DFT results

WC run on Cs2AuCl [Cmcm] (remark: doubtful: it includes the strain energy of another functional's geometry) finished: formation energy = -1.1 eV/atom
r2SCAN+rVV10 run on germanium-antimony-selenium glass (7 at.% Ge, 35 at.% Sb and 58 at.% Se) (remark: a learned potential made the glass) finished: harmonic heat capacity (500 K) = 0.263 J/(g K), harmonic heat capacity (600 K) = 0.264 J/(g K)
r²SCAN run on RuO2 [Pa-3] finished: mean on site force constant (Ru) = 454 N/m, mean on site force constant (O) = 254 N/m
r2SCAN+rVV10 run on Cs₂SBr₆ [No. 225] finished: electron density of states mass = 1.0 m_e, effective density of conduction states at 300 K = 2.6e+19 per cm³, distance to the next conduction band = 1.07 eV, hole mass = 1.7 m_e, hole density of states mass = 6.2 m_e, effective density of valence states at 300 K = 3.8e+20 per cm³
r²SCAN run on Y₂NiCu₃Ga₄ [No. 115] finished: formation energy = -0.5 eV/atom
r²SCAN run on Tl₃PaF₇ [No. 8] finished: formation energy = -2.9 eV/atom
r²SCAN run on BaB₂O₃(OH)₂ [No. 13] finished: volume = 10 Å³/atom [experiment: volume = 9.91 Å³/atom (293 K, diffraction)]
r2SCAN+SOC run on L12 titanium trialuminide finished: density of states within about 0.4 eV of the Fermi level = 0.525 states/eV per atom
r²SCAN run on Ti₃IrO [No. 63] finished: field gradient Vzz (O) = -0.83 ×10²¹ V/m², field gradient's asymmetry (O) = 0.12, quadrupole coupling size (O) = 0.514 MHz, highest NQR line (O) = 0.154 MHz
r²SCAN run on Ti5Sn [P-62m] finished: states at the Fermi level = 1.00 per eV per atom
PET-OMAD-S (machine-learned potential) run on PdIn₃Zn₄ [No. 123] (remark: doubtful: it relaxed to a cell whose proportions differ from the given one's by over 8%) finished: lowest optical phonon at the zone centre (negative if imaginary) = -30.85 cm⁻¹
r²SCAN run on HfNiRu₂B [No. 123] finished: unscreened plasma energy of free electrons = 3.03 eV, least unscreened plasma energy over polarisations = 1.87 eV, lowest plasmon = 14.18 eV, sunlight absorbed by an opaque piece = 49 %, daylight through a 10 nm film = 18 %, width of hyperbolic range = 0.03 eV
r2SCAN+rVV10 run on Ba2IrAl [R3m] finished: mean Bader charge (Ba) = 0.79 e, mean Bader charge (Ir) = -2.90 e, mean Bader charge (Al) = 1.32 e
r²SCAN run on CaRhIr [No. 74] finished: volume = 18 Å³/atom
r²SCAN run on CuB₂S₄O₁₆ [No. 2] finished: bulk over shear modulus = 1.54, longitudinal sound speed = 4.50 km/s, transverse sound speed = 2.65 km/s, mean sound speed = 2.94 km/s, Debye temperature = 383 K, minimum lattice thermal conductivity = 1.0 W/(m K)
r²SCAN run on TlCm₃O₆ [No. 36] finished: distance to the next valence band of its spin = 0.06 eV
SevenNet-l3i5 (machine-learned potential) run on YFe3 [R-3m] finished: formation energy = -0.1 eV/atom
r2SCAN+rVV10 run on Sr₃Au₂Zn₂Sb₄ [No. 164] finished: reflectance (450 nm) = 46 %, reflectance (550 nm) = 52 %, reflectance (633 nm) = 47 %, reflectance (650 nm) = 45 %
GGA-PBEsol run on double perovskite LiLa₂RuO₆, (001) in-plane biaxial strain of +2.4%, no out-of-plane cell relaxation (remark: doubtful: the gap is so narrow that the bands may be inverted) finished: electron effective mass = 1.48 m_e
r²SCAN run on Sc₃IrO [No. 63] finished: mean Bader charge (Sc) = 1.47 e, mean Bader charge (Ir) = -2.78 e, mean Bader charge (O) = -1.53 e
r²SCAN run on BaAgMnSe₃ [No. 11] finished: electrons per atom (filled shells, Ag 4d) = 9.8, band centre from the Fermi level (filled shells, Ag 4d) = -4.04 eV, electrons per atom (filled shells, Ba 5p) = 6.0, band centre from the Fermi level (filled shells, Ba 5p) = -13.05 eV, electrons per atom (filled shells, Mn 3d) = 5.3, band centre from the Fermi level (filled shells, Mn 3d) = -3.30 eV
r²SCAN run on InTaF₆ [No. 148] finished: density = 5.23 g/cm³, energy above competing phases = -65 meV/atom, cohesive energy = 5.06 eV/atom
r2SCAN+rVV10 run on tetragonal AlInP₂ (100) [zincblende (110)] with a body-centered tetragonal indium (101) overlayer (remark: this method failed a lab check: work of separation) finished: work of separation = 0.904 J/m²
r²SCAN run on Pr3Si2S8I [C2/c] finished: bulk over shear modulus = 2.17, longitudinal sound speed = 4.50 km/s, transverse sound speed = 2.40 km/s, mean sound speed = 2.68 km/s, Debye temperature = 275 K, minimum lattice thermal conductivity = 0.61 W/(m K)
r2SCAN+rVV10 with HSE06 band edges run on SiS2 [P21/c], interstitial H, in the growth that favours it most finished: formation energy with Fermi level in mid gap = 1.73 eV
HSE06+SOC run on BaZn(BO₃)F [No. 174], electrons finished: Seebeck coefficient at 600 K (doping 1e+18 per cm³) = -492 μV/K, Seebeck coefficient at 600 K (doping 1e+19 per cm³) = -297 μV/K, Seebeck coefficient at 600 K (doping 1e+20 per cm³) = -123 μV/K
r²SCAN run on Pr₃CoGe₂ [No. 62] finished: mean Bader charge (Pr) = 1.30 e, mean Bader charge (Co) = -0.66 e, mean Bader charge (Ge) = -1.62 e
r2SCAN+rVV10 run on C₂₀H₁₄CdO₁₀ [No. 2] finished: elastic constant (C45) = 5.4 GPa, elastic constant (C46) = -1.7 GPa, elastic constant (C56) = -3.9 GPa
HSE run on Pb₆CdSnSe₈ [No. 10], uniaxial strain ε = -0.5% along [100] finished: calculated smallest direct gap = 0.480 eV, energy relative to the unstrained cell = 0.135 meV/atom, uniaxial stress, positive in tension = -0.281 GPa
r2SCAN+rVV10 run on Fd-3m YIr2(100) on I-4 ZnAl2Se4(100) (remark: this method failed a lab check: work of separation) finished: work of separation = 2.02 J/m²
r2SCAN with HSE06 band edges run on CaMgSe₂ [No. 166], lithium-on-magnesium substitution (Li_Mg) (remark: further charges may be stable) finished: transition level above valence band (0/-1) = 0.08 eV, transition level below conduction band (0/-1) = 3.28 eV
r²SCAN run on TiNb₅C₃ [No. 157] finished: formation energy = -0.6 eV/atom